Calculated properties

In2Si2O7 in C2/m; r2SCAN; lattice constant a: 6.657 Å; lattice constant b: 8.647 Å; lattice constant c: 4.716 Å; density: 4.991 g/cm³; mean distance to the nearest neighbour: 1.717 Å; β of the conventional cell: 102.8 °; vs experiment: a = 6.626, b = 8.604, c = 4.707 Å (single crystal, 300 K, single-crystal X-ray diffraction, on the paper's own axes), density 5112 kg/m³, or 5.112 g/cm³
Sr6AsP2At3 in #12, uniaxial [100] strain of -1%; r2SCAN; lattice constant a: 7.867 Å; lattice constant b: 13.79 Å; lattice constant c: 16.30 Å; density: 4.919 g/cm³; mean distance to the nearest neighbour: 3.179 Å; shortest distance from P to its first shell of neighbours: 3.021 Å
Cs2SrMgBr6 in #225; HSE06; lattice constant a: 11.36 Å; density: 3.885 g/cm³; mean distance to the nearest neighbour: 2.980 Å
copper(II) tungstate in #14; HSE06 (remark: not the ground state); lattice constant a: 5.386 Å; lattice constant b: 4.642 Å; lattice constant c: 5.590 Å; density: 7.839 g/cm³; mean distance to the nearest neighbour: 1.869 Å; β of the conventional cell: 109.3 °; vs experiment: CuWO4 (P-1): density 7.5 g/cm³ (298 K)
Ag2CdSiS2Se2 in #5; HSE06; lattice constant a: 13.13 Å; lattice constant b: 5.684 Å; lattice constant c: 5.691 Å; density: 4.990 g/cm³; mean distance to the nearest neighbour: 2.333 Å; β of the conventional cell: 115.0 °
LaLuO3 in P3m1; PBEsol; lattice constant a: 3.748 Å; lattice constant c: 5.873 Å; density: 8.412 g/cm³; mean distance to the nearest neighbour: 2.270 Å; shortest distance from O to its first shell of neighbours: 2.143 Å; longest distance from O to its first shell of neighbours: 3.077 Å
CsBa2SnS4Cl in #14; vdW-DF2; lattice constant a: 10.225 Å; lattice constant b: 9.129 Å; lattice constant c: 12.954 Å; cell angle β: 90.91 degrees
IrSnSe in #14; HSE06; lattice constant a: 6.400 Å; lattice constant b: 6.348 Å; lattice constant c: 6.431 Å; density: 10.78 g/cm³; mean distance to the nearest neighbour: 2.509 Å; β of the conventional cell: 113.1 °
Ag6SnSb in P4/mmm, Cd substituting for Sn, 1 in 4; r2SCAN; lattice constant a: 4.215 Å; lattice constant c: 8.541 Å; mean distance from the doped site to its 12 nearest neighbours: 2.956 Å; change in volume per atom: -0.762 %
MoPt in #51; B3LYP; lattice constant a: 4.509 Å; lattice constant b: 2.754 Å; lattice constant c: 5.018 Å; vs experiment: a = 4.475, b = 2.729, c = 4.914 Å (on the paper's own axes)
Tl2CdSnSe4 in #121; rev-vdW-DF2; lattice constant a: 8.074 Å; lattice constant c: 6.923 Å; vs experiment: a = 8.048, c = 6.857 Å (X-ray diffraction)
K2LaYO4 in P2/m; HSE06; lattice constant a: 6.212 Å; lattice constant b: 3.579 Å; lattice constant c: 6.562 Å; density: 4.438 g/cm³; mean distance to the nearest neighbour: 2.460 Å; β of the conventional cell: 108.4 °
CdI2-type cobalt iodide; PBE; lattice constant a: 3.903 Å; lattice constant c: 7.301 Å; vs experiment: a = 3.96 Å
Ru3Zn2Ge in P2/m; r2SCAN; lattice constant a: 4.239 Å; lattice constant b: 2.982 Å; lattice constant c: 6.727 Å; density: 10.43 g/cm³; mean distance to the nearest neighbour: 2.546 Å; mean distance from Ge to its 8 nearest neighbours: 2.544 Å
RhCoPtAl in #47, ferromagnetic alignment; PBEsol; lattice constant a: 3.517 Å; lattice constant b: 3.804 Å; lattice constant c: 3.871 Å; density: 12.31 g/cm³; mean distance to the nearest neighbour: 2.590 Å
MnP-type PtGe in Pnma; MS2; lattice constant a: 5.712 Å; lattice constant b: 3.693 Å; lattice constant c: 6.065 Å; vs experiment: a = 5.732, b = 3.701, c = 6.088 Å (diffraction, on the paper's own axes)